{"compound": "Cl4Cs2I2Sn", "space_group": "I4/mmm", "method": "HSE", "calculated lowest direct bandgap [eV]": 2.603}
{"compound": "GeHf3N8Si2", "space_group": "Cm", "system": "pressure: 10 GPa", "method": "r²SCAN", "calculated lowest direct bandgap [eV]": 1.200}
{"compound": "BrClGe", "space_group": "C2/m", "method": "HSE", "calculated lowest direct bandgap [eV]": 3.385}
{"compound": "B2AsN", "space_group": "P-4m2", "system": "+0.5% biaxial strain in the (001) plane", "method": "rev-vdW-DF2", "remark": "doubtful: the gap is so narrow that the bands may be crossed or inverted", "calculated lowest direct bandgap [eV]": 0.032}
{"compound": "AsCdInS", "space_group": "R3m", "system": "lattice fixed to that of CdInPS", "method": "HSE", "calculated lowest direct bandgap [eV]": 0.833}
{"compound": "Lu2O5Se", "space_group": "Aem2", "method": "HSE06+D3(BJ)", "calculated lowest direct bandgap [eV]": 4.542}
{"compound": "KNaSe", "space_group": "Cmme", "method": "HSE", "calculated lowest direct bandgap [eV]": 1.966}
{"compound": "AlAs4In4Sb", "space_group": "R3m", "system": "+1.5% shear deformation between [1-100] and [11-20]", "method": "GW (G0W0 from r2SCAN)", "remark": "doubtful: the result may have an error that comes from the set-up or the analysis", "calculated lowest direct bandgap [eV]": 0.526}
{"compound": "cubic Na3Sb", "space_group": "Fm-3m", "system": "-0.5% uniaxial strain along [001]", "method": "vdW-DF3-opt1", "calculated lowest direct bandgap [eV]": 0.528, "lab value": "Na3Sb (hexagonal, Na3As type, P63/mmc): band gap 1.1 eV (n-type)"}
{"compound": "Ba2O4Pt", "space_group": "Cmmm", "method": "B1WC", "calculated lowest direct bandgap [eV]": 2.041}
{"compound": "Br2Cl2CsLu", "space_group": "R3m", "method": "r²SCAN", "calculated lowest direct bandgap [eV]": 4.910}
{"compound": "Cd3Se7Zn4", "space_group": "R3", "method": "r2SCAN+rVV10", "calculated lowest direct bandgap [eV]": 1.427}
{"compound": "Ag3FrP2Rb2", "space_group": "R-3m", "method": "HSE", "calculated lowest direct bandgap [eV]": 2.010}
{"compound": "Mg2YSbO6", "space_group": "R3", "system": "+1.2% shear strain between [0001] and [1-100]", "method": "HSEsol", "calculated lowest direct bandgap [eV]": 5.460}
{"compound": "InSSb", "space_group": "P2_1/m", "method": "HISS", "calculated lowest direct bandgap [eV]": 2.086}
{"compound": "HfSiC2", "space_group": "Pmc21", "system": "-3.6% biaxial strain in the (001) plane", "method": "B3LYP", "calculated lowest direct bandgap [eV]": 1.441}
{"compound": "LiO", "space_group": "C2/m", "system": "-2.4% uniaxial strain along [010]", "method": "PBE0-1/3", "calculated lowest direct bandgap [eV]": 6.809, "lab value": "unstrained LiO (P63/mmc): optical gap 3.0 eV (powder, 295 K, UV/Vis diffuse reflectance)"}
{"compound": "Pb2SSe", "space_group": "P4/nmm", "method": "rVV10", "calculated lowest direct bandgap [eV]": 0.253, "lab value": "PbS0.5Se0.5 (alloy, Fm-3m): band gap 0.33 eV (300 K)"}
{"compound": "O4Sc2Zn", "space_group": "R3m", "method": "PBEsol0", "calculated lowest direct bandgap [eV]": 5.335}
{"compound": "Ba3CaS4", "space_group": "P4/mmm", "method": "HSEsol", "calculated lowest direct bandgap [eV]": 2.933}
{"compound": "orthorhombic AgAlO2", "method": "HSE", "calculated lowest direct bandgap [eV]": 2.651, "median photon energy hν for optical transitions [eV]": 10.03}
{"compound": "As2Cd2O7", "space_group": "P-1", "system": "lattice fixed to that of Mg2As2O7", "method": "PBE0-1/3", "calculated lowest direct bandgap [eV]": 5.421, "median photon energy hν for optical transitions [eV]": 13.42}
{"compound": "AlAsSeZn", "space_group": "R3m", "method": "GGA-PBEsol", "calculated lowest direct bandgap [eV]": 1.341}
{"compound": "(11-20) ClCsF6 surface", "space_group": "R-3", "system": "3.9 Å slab", "method": "HSE", "calculated lowest direct bandgap [eV]": 4.329}